Compound & Symmetry & System & Theory & Volume [Å³/atom] & measured \\
\hline
anti-ReO3-type Na$_3$N & - & - & HSE06 & 26.0 & volume 26.37 Å³/atom (293 K, diffraction) \\
TiCo6Ge6 & P6/mmm & -2.25% uniaxial strain along [0001] & PET-OMat-S (machine-learned potential) & 12.9 & - \\
Pt3Au2In8 & Cmmm & - & r²SCAN & 21.4 & - \\
monoclinic Sc$_2$Mn$_3$Ir & C2/m & - & r²SCAN & 16.3 & - \\